Task: estimate the r2SCAN+rVV10 result for P63/mmc Hf(0001) on P63/mmc InSe(0001).
Answer: shortest interatomic distance across the interface 2.54 Å and interfacial dipole energy -0.331 eV

Q: What does r2SCAN+rVV10 give for C22H18CuN2O18Yb2 (P-1, no. 2)?
A: The Pugh's ratio B/G is 2.05, the longitudinal wave velocity is 3.64 km s⁻¹, the transverse speed of sound is 1.98 km s⁻¹, the average sound velocity is 2.21 km s⁻¹, the Debye characteristic temperature is 306 K and the minimum lattice thermal conductivity is 0.91 W/(m K).

Q: What does r2SCAN give for MgPd2In (P4/mmm)?
A: The average atomic basin volume of magnesium from Bader analysis is 5.6 Å3, the average atomic basin volume of palladium from Bader analysis is 21.9 Å3 and the average atomic basin volume of indium from Bader analysis is 16.9 Å3.

Q: What does r2SCAN give for the uranium cobalt beryllium silicide U2Co3BeSi4 (P-4m2, no. 115)?
A: The U-site μ_spin magnitude (incl. SOC) is 1.46 Bohr magnetons.

Task: estimate the r2SCAN+rVV10 result for the rubidium calcium plutonium chloride RbCaPu2Cl8 (P2/m, no. 10).
Answer: magnetic moment at the Pu site 5.11 Bohr magnetons

Q: What does r2SCAN+rVV10 give for non-crystalline GaGeAsSe (atomic ratio Ga:Ge:As:Se = 12:46:11:31) (remark: a learned potential made the glass)?
A: The constant-volume specific heat (harmonic approximation, 500 K) is 0.328 kJ/(kg K) and the constant-volume specific heat (harmonic approximation, 600 K) is 0.330 kJ/(kg K).

Q: What does r2SCAN shifted to the HSE06 gap+SOC give for Bi12RuO20 (I23)?
A: The n∞ is 2.49, the high-frequency dielectric constant ε∞ is 6.20, the n(589 nm) is 2.78, the lowest photon energy with direct absorption coefficient α_dir ≥ 1 μm⁻¹ is 1.83 eV, the calculated absorption threshold measured from the band-gap energy is 0.01 eV and the lowest photon energy with direct absorption coefficient α_dir ≥ 10 μm⁻¹ is 2.05 eV.

Q: What does r2SCAN+rVV10 shifted to the HSE06 gap give for the barium iridium bromide Ba5IrBr5 (C2/m, no. 12)?
A: The n∞ is 2.72, the high-frequency dielectric constant ε∞ is 7.41, the n(589 nm) is 2.29, the optical birefringence (λ → ∞) is 0.478, the Δn at 589 nm is 0.184 and the lowest photon energy with direct absorption coefficient α_dir ≥ 1 μm⁻¹ is 0.63 eV.

Q: What does r2SCAN give for Sc4V2Sn3C3 (C2/c)?
A: The saturation magnetic polarisation Js is 0.061 T and the spin polarization at the Fermi level is 12 %.

Task: estimate the r2SCAN+U result for the francium gadolinium tungsten oxide FrGdW2O8 (C2/c, no. 15).
Answer: electric field gradient (EFG) Vzz at francium nuclei 11.0 ×10²¹ V/m², asymmetry parameter of the electric field gradient at Fr 0.43, electric field gradient (EFG) Vzz at gadolinium nuclei 11.2 ×10²¹ V/m², asymmetry parameter of the electric field gradient at Gd 0.85, magnitude of the Gd quadrupole coupling constant 345 MHz and max. NQR freq. (Gd) 192 MHz

Q: What does r2SCAN give for ordered HfGe0.5Si0.5 (P21/m, no. 11)?
A: The unscreened Drude plasma energy is 2.74 eV, the minimum unscreened ħω_p over polarizations is 2.58 eV, the lowest plasmon energy ħω_pl is 18.65 eV, the αs (opaque sample) is 45 %, the luminous transmittance T_lum for a 10 nm thin film is 26 % and the width of the photon-energy range with hyperbolic dispersion is 0.00 eV.

Q: What does r2SCAN+U give for Mn2Fe3Cr(PO4)6 (P1, no. 1)?
A: The second-order elastic constant C45 is 3.9 GPa, the second-order elastic constant C46 is -0.5 GPa and the second-order elastic constant C56 is 10.0 GPa.

Task: estimate the G0W0+BSE result for KYF4 (P4/mmm).
Answer: ground-state direct-exciton binding energy 2.099 eV, lowest optically allowed excitonic transition energy 8.929 eV and refractive index n at 589 nm with electron-hole interaction 1.521

Q: What does r2SCAN give for Mg2PdGa8 (P4/mmm)?
A: The σ_abs/V for a small spherical nanoparticle in water at λ = 400–700 nm is 6.4 μm²/μm³ and the σ_abs/V for a small spherical nanoparticle in water at λ = 700–1350 nm is 1.7 μm²/μm³.

Task: estimate the r2SCAN result for the hafnium ruthenium telluride Hf6RuTe2 (P-62m, no. 189).
Answer: interband ε2 at 0.5 eV 35, interband ε2 at 0.75 eV 38, interband ε2 at 1 eV 31, interband ε2 at 1.25 eV 33, interband ε2 at 1.5 eV 32 and interband ε2 at 2 eV 20

Q: What does r2SCAN+rVV10 give for the calcium indium selenide CaIn2Se4 (Cccm, no. 66) (calculated at 300 K)?
A: The lattice contribution to the thermal conductivity parallel to a is 1.9 W/(m K), the lattice thermal conductivity along [010] is 0.92 W/(m K) and the κph ∥ c is 0.89 W/(m K).

Q: What does r2SCAN give for BaCa2MgZn4 intermetallic (R-3m, no. 166)?
A: The ħω_p is 2.60 eV, the root-mean-square Fermi velocity is 2.79 ×10⁵ m/s, the ρλ is 24.0 ×10⁻¹⁶ Ω m², the ħω_p,min is 2.52 eV, the highest plasma frequency ωp in any direction is 2.75 eV and the ρλ product along the best axis is 22.1 ×10⁻¹⁶ Ω m².

Task: estimate the r2SCAN+rVV10 result for the potassium uranium plutonium telluride K2UPuTe4 (P2/m, no. 10).
Answer: magnetization M 1.0 μ_B/atom

Q: What does PET-OMat-S (machine-learned potential) give for the cesium sodium titanium chloride Cs2NaTiCl6 (Fm-3m, no. 225)?
A: The formation energy from the elements is -2.0 eV atom⁻¹.

In experiments on BiOCl (P4/nmm), the volume is 18.49 Å³/atom (293 K, diffraction).
Q: What does HSE06+D3 give for matlockite-type BiOCl?
A: The mean atomic volume is 18 A^3/atom.

Q: What does r2SCAN give for the lanthanum platinum copper nitride La2PtCuN (P4/mmm, no. 123)?
A: The ρ is 9.096 g/cm³, the avg. NN distance rNN is 2.427 Å, the a-axis lattice constant is 5.152 Å, the lattice parameter c is 3.785 Å and the mean bond length between the Cu site and its 2 nearest neighbours is 1.893 Å.

Task: estimate the r2SCAN result for the strontium silicide Sr3Si5 (Cmcm, no. 63).
Answer: real relative permittivity (n² − k²) at 633 nm 6.8 and imaginary permittivity ε″ at 633 nm 10

Task: estimate the rVV10 result for C15H10O2 (P-1, no. 2) (P = 1 GPa).
Answer: lowest Γ-point phonon frequency excluding acoustic modes (imaginary reported as negative) 38.95 cm-1

Q: What does r2SCAN give for the (11-20) surface plane of Ag6Cu intermetallic (R-3m, no. 166) (film thickness 5.7 Å)?
A: The avg. NN distance rNN is 2.692 Å, the separation of the film's two opposite outermost atomic planes is 4.212 Å and the smallest interatomic separation is 2.431 Å.

Task: estimate the r2SCAN result for Mg5PdAu4 intermetallic (P4/mmm, no. 123) (remark: metallic, and in good metals electrons carry most of the heat).
Answer: Pugh's ratio B/G 3.01, longitudinal wave velocity 3.73 km s⁻¹, transverse speed of sound 1.79 km s⁻¹, average sound velocity 2.01 km s⁻¹, Debye characteristic temperature 232 K and minimum lattice thermal conductivity 0.61 W/(m K)

In experiments on Tl (P63/mmc), the longitudinal speed of sound is 1.63 km/s (293 K), the transverse speed of sound is 480 m/s and the Debye temperature is 96 K (hexagonal).
Q: What does optB86b-vdW give for hcp Tl?
A: The vL is 1.93 km s⁻¹, the transverse sound velocity vt is 0.784 km s⁻¹ and the Debye characteristic temperature is 83.4 K.

Q: What does r2SCAN with HSE06 band edges give for an aluminum atom occupying a tin lattice site (Al_{Sn}) in zinc tin fluoride ZnSnF6 (R-3, no. 148) (remark: further charges may be stable)?
A: The acceptor level (−/0) above Ev is 2.52 eV and the acceptor level (−/0) below Ec is 3.84 eV.

Q: What does LDA give for ordered CaS0.75Se0.25 (P4/mmm, no. 123)?
A: The mean atomic volume is 23 A^3/atom.

Task: estimate the r2SCAN result for Er2Co2Al (Immm).
Answer: magnitude of the Al quadrupole coupling constant 9.78 MHz and max. NQR freq. (Al) 2.68 MHz

Q: What does r2SCAN+D4 give for SbAs3Te6 (P21/m, no. 11)?
A: The formation energy from the elements is 0.0 eV atom⁻¹.

Q: What does HSE06 with r2SCAN's spin-orbit shift give for the 2D heterostructure molybdenum trioxide/bismuth telluroiodide (remark: unreliable, as it has next to no gap)?
A: The calculated energy gap of BiTeI is 1.17 eV and the calculated energy gap of MoO3 is 3.04 eV.

Task: estimate the PBE0 result for SrCaScAgTe4 (P2/m) (remark: doubtful: it includes the strain energy of another functional's geometry).
Answer: formation energy referenced to the P2/m phases of Ca2ScAgTe4 and Sr2ScAgTe4 -15.24 meV per atom